First-principles data

[HSE06] orthorhombic Mg2Pd3Pt (Cmmm): average volume per atom = 15.5 A^3/atom
[r²SCAN] Hf13Zr4C8 (P3m1): average volume per atom = 16.6 A^3/atom
[rev-vdW-DF2] chalcopyrite As2GeMg, at p = 2 GPa: average volume per atom = 24.9 A^3/atom
[r²SCAN] Nb2GaC MAX phase (P63/mmc): average volume per atom = 14.4 A^3/atom
[r²SCAN] rhombohedral Fe8HfY3 (R3m): average volume per atom = 16.0 A^3/atom
[PBEsol] IrCoCuAl3 (P4mm): average volume per atom = 12.5 A^3/atom
[r²SCAN] La3Pt4Ge2Si2 (Immm): average volume per atom = 20.9 A^3/atom
[r²SCAN+rVV10] monoclinic CClPa (C2/m): average volume per atom = 19.9 A^3/atom
[r²SCAN] antiperovskite Ca3SnO (Pm-3m): average volume per atom = 22.5 A^3/atom [experiment: volume = 22.59 Å³/atom (diffraction)]
[r²SCAN+rVV10] Sc2ZrAs2Se (Immm): average volume per atom = 20.2 A^3/atom
[r²SCAN] orthorhombic AsS4Sc5 (Immm): average volume per atom = 18.2 A^3/atom
[r²SCAN] SrSi0.5Ge0.5O3 (C2/c), random alloy: average volume per atom = 15.4 A^3/atom
[r²SCAN] SrCa2LaRh (P4/mmm): average volume per atom = 37.1 A^3/atom
[r²SCAN] monoclinic LaN6Th5 (C2/m): average volume per atom = 17.5 A^3/atom
[r²SCAN+rVV10] Mn2Sn (P4/nmm): average volume per atom = 18.5 A^3/atom [experiment: Mn2Sn (P63/mmc): volume = 15.23 Å³/atom (diffraction)]
[LDA] monoclinic As3NRu2 (Pm): average volume per atom = 14.6 A^3/atom
[r²SCAN+U] orthorhombic AmMnO3 (Pnma): average volume per atom = 11.9 A^3/atom
[PBEsol] orthorhombic As2Ba2CuLi (Amm2), superlattice period 2 + 2: average volume per atom = 29.6 A^3/atom
[optB86b-vdW] orthorhombic AuSe2 (Pbca), without spin polarization: average volume per atom = 23.7 A^3/atom
[PBEsol] Ca2MgIn3Zn6 (I4mm): average volume per atom = 20.4 A^3/atom
[GFN1-xTB (tight binding)] ZrTi2Se6 (R-3), +3% biaxial strain in the (0001) plane (remark: doubtful: it relaxed to a cell whose proportions differ from the given one's by over 8%): average volume per atom = 21.4 A^3/atom
[r²SCAN] orthorhombic CSc (Pnma): average volume per atom = 12.4 A^3/atom
[r²SCAN+rVV10] Sn0.857Mo0.143S2 (P-3m1), random alloy: average volume per atom = 22.7 A^3/atom
[r²SCAN] monoclinic C5Hf6 (C2/m): average volume per atom = 13.7 A^3/atom